{"formula": "Ac₃SbSe₃", "sg": "R3c", "xc": "PBEsol, harmonic", "ω_upper/ω_lower for the first phonon band gap (PBEsol, 1 if none)": 1, "phonon zero-point energy (ZPE) with the PBEsol functional [meV/atom]": 19.2, "phonon entropy at 298 K calculated with the PBEsol functional [J/(mol K)]": 310.1}
{"formula": "TaTiB₄", "sg": "Immm", "xc": "PBEsol, quasi-harmonic to first order, at constant pressure", "constant-pressure heat capacity at room temperature calculated with PBEsol [J/(mol K)]": 94.2}
{"formula": "ScB2C2", "sg": "Pbcn", "xc": "PBEsol, quasi-harmonic to first order, at constant pressure, with the electrons' part, if any", "constant-pressure heat capacity at room temperature calculated with PBEsol [J/(mol K)]": 67.5}
{"formula": "dolomite CaMgC2O6", "sg": "R-3", "xc": "DFT-PBEsol", "lowest optical phonon frequency at Γ (imaginary shown as negative) [cm^-1]": 150.8, "αV/3 (300 K) [×10⁻⁶ K⁻¹]": 8.979, "Grüneisen coefficient at a temperature of 300 K": 1.011, "Cp(300 K) [J/(mol K)]": 157.5, "standard entropy at 298.15 K [J/(mol K)]": 157.3, "experimental value": "linear thermal expansion coefficient = 10.3 10⁻⁶/K (dolomite, 293 to 473 K), Grüneisen parameter = 1.06 (dolomite, 298 K), heat capacity = 157.5 J/(mol K) (298.15 K, evaluated compilation), standard entropy = 155.2 J/(mol K) (298.15 K, evaluated compilation)"}
{"formula": "BiPbTlF₆", "sg": "P3", "xc": "a learned potential, harmonic, at constant volume, on a structure that the potential relaxed and DFT didn't", "harmonic heat capacity at 298 K by a learned potential [J/(mol K)]": 207.9}
{"formula": "AlB2-type ZrB₂", "case": "under 5 GPa pressure", "xc": "PET-OMAD-S (machine-learned potential)", "standard entropy at 298.15 K [J/(mol K)]": 37.02, "experimental value": "ZrB2 (C32, P6/mmm) at ambient pressure: standard entropy = 35.84 J/(mol K)"}
{"formula": "Au", "xc": "DFT-PBEsol", "αV/3 (300 K) [×10⁻⁶ K⁻¹]": 14.65, "Grüneisen coefficient at a temperature of 300 K": 3.192, "Cp(300 K) [J/(mol K)]": 25.74, "standard entropy at 298.15 K [J/(mol K)]": 48.11, "experimental value": "linear thermal expansion coefficient = 14 10⁻⁶/K (fcc, 273 to 373 K), Grüneisen parameter = 3.03 (fcc, 298 K, from expansion, compressibility and heat capacity), heat capacity = 25.4 J/(mol K) (293 K), standard entropy = 47.5 J/(mol K) (fcc, 298 K)"}
{"formula": "Au₃Sr₂Ge₅", "sg": "Ibam", "xc": "PBEsol, quasi-harmonic to first order, at constant pressure, with the electrons' part, if any", "constant-pressure heat capacity at room temperature calculated with PBEsol [J/(mol K)]": 251}
{"formula": "Na5Li3Nb8O24", "sg": "R3", "xc": "a learned potential, harmonic, at constant volume, on a structure that the potential relaxed and DFT didn't", "harmonic heat capacity at 298 K by a learned potential [J/(mol K)]": 768}
{"formula": "Au₃Na₂Si", "sg": "R-3m", "case": "element: Si", "xc": "a learned potential, harmonic, on a structure that the potential relaxed and DFT didn't", "edge ratio ν_high/ν_low of the lowest-lying vibrational band gap predicted by an ML potential (1 for a gapless spectrum)": 1.05, "MLIP zero-point energy E_ZPE [meV/atom]": 25.2, "harmonic lattice entropy at 298 K from ML force field phonons [J/(mol K)]": 240.0, "MLIP-predicted mean silicon phonon frequency [cm^-1]": 218, "rms displacement of Si along one axis at 298 K from a machine-learned potential [angstrom]": 0.101}
{"formula": "InPtLi₂", "sg": "F-43m", "xc": "DFT-PBEsol", "lowest optical phonon frequency at Γ (imaginary shown as negative) [cm^-1]": 137.2, "αV/3 (300 K) [×10⁻⁶ K⁻¹]": 15.11, "Grüneisen coefficient at a temperature of 300 K": 1.548, "Cp(300 K) [J/(mol K)]": 92.36, "standard entropy at 298.15 K [J/(mol K)]": 127.28}
{"formula": "YZr3P4", "sg": "Pm-3m", "xc": "a learned potential, quasi-harmonic to first order, at constant pressure, on a structure that the potential relaxed and DFT didn't", "Cp at room temperature (MLIP) [J/(mol K)]": 180.0}
{"formula": "Zr9Be8Si4Te3", "sg": "P-62m", "xc": "PBEsol, harmonic, at constant volume", "harmonic Cv(298 K) from PBEsol [J/(mol K)]": 485}
{"formula": "chalcopyrite CuGaSe2", "sg": "I-42d", "xc": "PET-OMAD-S (machine-learned potential)", "αV/3 (300 K) [×10⁻⁶ K⁻¹]": 8.129, "Grüneisen coefficient at a temperature of 300 K": 0.892, "Cp(300 K) [J/(mol K)]": 95.24, "standard entropy at 298.15 K [J/(mol K)]": 147.56, "experimental value": "linear thermal expansion coefficient = 13 10⁻⁶/K (chalcopyrite, along a)"}
{"formula": "cubic ZrMgF₆", "case": "temperature: 300", "xc": "PET-MAD, anharmonic (SCPH), at 300 K, on a structure that the potential relaxed and DFT didn't", "V(300 K) from SCPH with an ML potential [A^3/atom]": 15.87, "SCPH vibrational entropy S_vib at room temperature (MLIP) [J/(mol K)]": 200.0}
{"formula": "MgKSb", "sg": "P4/nmm", "xc": "PET-OMAD-S (machine-learned potential)", "αV/3 (300 K) [×10⁻⁶ K⁻¹]": 26.03, "Grüneisen coefficient at a temperature of 300 K": 1.393, "Cp(300 K) [J/(mol K)]": 74.25, "standard entropy at 298.15 K [J/(mol K)]": 119.49}
{"formula": "AgMgSrNa", "sg": "P4/nmm", "xc": "PET-MAD, by thermodynamic integration", "Tm (universal MLIP) [K]": 649, "heat of fusion by a universal potential [kJ/mol]": 40.8, "solid-to-liquid volume change predicted by a foundation-model potential [%]": -0.6}
{"formula": "hexagonal MoP", "xc": "DFT-PBEsol", "αV/3 (300 K) [×10⁻⁶ K⁻¹]": 5.180, "basal-plane linear expansion coefficient α⊥ at room temperature [×10⁻⁶ K⁻¹]": 5.303, "c-axis coefficient of thermal expansion (CTE) at room temperature [×10⁻⁶ K⁻¹]": 4.935, "Grüneisen coefficient at a temperature of 300 K": 1.456, "Cp(300 K) [J/(mol K)]": 42.74, "standard entropy at 298.15 K [J/(mol K)]": 40.98}
{"formula": "TiIrGe", "sg": "Pnma", "case": "element: Ge", "xc": "a learned potential, harmonic, on a structure that the potential relaxed and DFT didn't", "edge ratio ν_high/ν_low of the lowest-lying vibrational band gap predicted by an ML potential (1 for a gapless spectrum)": 1, "MLIP zero-point energy E_ZPE [meV/atom]": 33.9, "harmonic lattice entropy at 298 K from ML force field phonons [J/(mol K)]": 95.1, "MLIP-predicted mean germanium phonon frequency [cm^-1]": 221, "rms displacement of Ge along one axis at 298 K from a machine-learned potential [angstrom]": 0.069}
{"formula": "c-BN", "xc": "PET-OMAD-S (machine-learned potential)", "αV/3 (300 K) [×10⁻⁶ K⁻¹]": 1.779, "Grüneisen coefficient at a temperature of 300 K": 0.805, "Cp(300 K) [J/(mol K)]": 17.068, "standard entropy at 298.15 K [J/(mol K)]": 7.202, "experimental value": "linear thermal expansion coefficient = 4.7 10⁻⁶/K (cubic, 298 to 1173 K), heat capacity = 15.79 J/(mol K) (c-BN, cubic, 298.15 K, adiabatic calorimetry); BN (α, P63/mmc): standard entropy = 3.67 cal/(mol K) (298 K)"}
{"formula": "Bi₂CsClF₆", "sg": "Imm2", "xc": "r2SCAN+rVV10, harmonic, at constant volume", "constant-volume heat capacity at 298 K (r2SCAN, harmonic approximation) [J/(mol K)]": 227}
{"formula": "Ir₂YLaH₄", "sg": "Amm2", "case": "element: H", "xc": "PET-MAD, harmonic (on a structure that the potential relaxed and DFT didn't)", "edge ratio ν_high/ν_low of the lowest-lying vibrational band gap predicted by an ML potential (1 for a gapless spectrum)": 3.87, "MLIP zero-point energy E_ZPE [meV/atom]": 118.7, "harmonic lattice entropy at 298 K from ML force field phonons [J/(mol K)]": 176.8, "harmonic heat capacity at 298 K by a learned potential [J/(mol K)]": 116.0, "MLIP-predicted mean hydrogen phonon frequency [cm^-1]": 1164, "rms displacement of H along one axis at 298 K from a machine-learned potential [angstrom]": 0.147}
{"formula": "IrRu", "sg": "P-6m2", "xc": "DFT-PBEsol", "lowest optical phonon frequency at Γ (imaginary shown as negative) [cm^-1]": 169.8, "αV/3 (300 K) [×10⁻⁶ K⁻¹]": 5.896, "basal-plane linear expansion coefficient α⊥ at room temperature [×10⁻⁶ K⁻¹]": 4.953, "c-axis coefficient of thermal expansion (CTE) at room temperature [×10⁻⁶ K⁻¹]": 7.780, "Grüneisen coefficient at a temperature of 300 K": 2.260, "Cp(300 K) [J/(mol K)]": 48.68}
{"formula": "IrSb", "sg": "P63/mmc", "case": "element: Sb", "xc": "PBEsol, harmonic", "ω_upper/ω_lower for the first phonon band gap (PBEsol, 1 if none)": 1, "phonon zero-point energy (ZPE) with the PBEsol functional [meV/atom]": 22.8, "phonon entropy at 298 K calculated with the PBEsol functional [J/(mol K)]": 82.0, "harmonic Cv(298 K) from PBEsol [J/(mol K)]": 48.2, "normalized first moment of the Sb partial phonon DOS (PBEsol) [cm^-1]": 144, "Sb RMS thermal displacement per Cartesian direction at 298 K from PBEsol [angstrom]": 0.071}
{"formula": "AlNaSiO₄", "sg": "I-4", "case": "temperature: 300", "xc": "PET-MAD, anharmonic (SCPH), at 300 K, on a structure that the potential relaxed and DFT didn't", "V(300 K) from SCPH with an ML potential [A^3/atom]": 13.52, "SCPH vibrational entropy S_vib at room temperature (MLIP) [J/(mol K)]": 116.2, "experimental value": "AlNaSiO4 (P32): volume = 13.44 Å³/atom (300 K, diffraction); AlNaSiO4 (nephelite, P63): standard entropy = 29.72 cal/(mol K) (298.15 K)"}
{"formula": "CdKI₃", "sg": "Cmcm", "case": "temperature: 300", "xc": "PET-OMat, anharmonic (SCPH), at 300 K (on a structure that the potential relaxed and DFT didn't)", "V(300 K) from SCPH with an ML potential [A^3/atom]": 40.76, "SCPH vibrational entropy S_vib at room temperature (MLIP) [J/(mol K)]": 279.0}
{"formula": "BaRh4Bi12", "sg": "Im-3", "xc": "a learned potential, quasi-harmonic to first order, at constant pressure, on a structure that the potential relaxed and DFT didn't", "Cp at room temperature (MLIP) [J/(mol K)]": 420}
{"formula": "LiBeAs", "sg": "P4/nmm", "xc": "PET-OMAD-S (machine-learned potential)", "lowest optical phonon frequency at Γ (imaginary shown as negative) [cm^-1]": 113.5, "αV/3 (300 K) [×10⁻⁶ K⁻¹]": 19.47, "basal-plane linear expansion coefficient α⊥ at room temperature [×10⁻⁶ K⁻¹]": 18.82, "c-axis coefficient of thermal expansion (CTE) at room temperature [×10⁻⁶ K⁻¹]": 20.78, "Grüneisen coefficient at a temperature of 300 K": 1.243, "Cp(300 K) [J/(mol K)]": 64.50}
{"formula": "NiIr2", "sg": "Cmcm", "case": "element: Ni", "xc": "a learned potential, harmonic, on a structure that the potential relaxed and DFT didn't", "edge ratio ν_high/ν_low of the lowest-lying vibrational band gap predicted by an ML potential (1 for a gapless spectrum)": 1, "MLIP zero-point energy E_ZPE [meV/atom]": 31.1, "harmonic lattice entropy at 298 K from ML force field phonons [J/(mol K)]": 96.9, "MLIP-predicted mean nickel phonon frequency [cm^-1]": 207, "rms displacement of Ni along one axis at 298 K from a machine-learned potential [angstrom]": 0.062}
{"formula": "CuCs₂Sb", "sg": "Cmcm", "case": "element: Cu", "xc": "PBEsol, harmonic", "ω_upper/ω_lower for the first phonon band gap (PBEsol, 1 if none)": 1.43, "phonon zero-point energy (ZPE) with the PBEsol functional [meV/atom]": 14.0, "phonon entropy at 298 K calculated with the PBEsol functional [J/(mol K)]": 223.6, "harmonic Cv(298 K) from PBEsol [J/(mol K)]": 98.0, "normalized first moment of the Cu partial phonon DOS (PBEsol) [cm^-1]": 110}
{"formula": "3R-AlCuO₂", "xc": "DFT-PBE", "standard entropy at 298.15 K [J/(mol K)]": 67.08, "experimental value": "standard entropy = 67 J/(mol K) (298 K)"}
{"formula": "La₂Ge₂Br", "sg": "I4₁/amd", "xc": "PET-MAD, harmonic (on a structure that the potential relaxed and DFT didn't)", "edge ratio ν_high/ν_low of the lowest-lying vibrational band gap predicted by an ML potential (1 for a gapless spectrum)": 1, "MLIP zero-point energy E_ZPE [meV/atom]": 20.9, "harmonic lattice entropy at 298 K from ML force field phonons [J/(mol K)]": 210.5, "harmonic heat capacity at 298 K by a learned potential [J/(mol K)]": 121.5}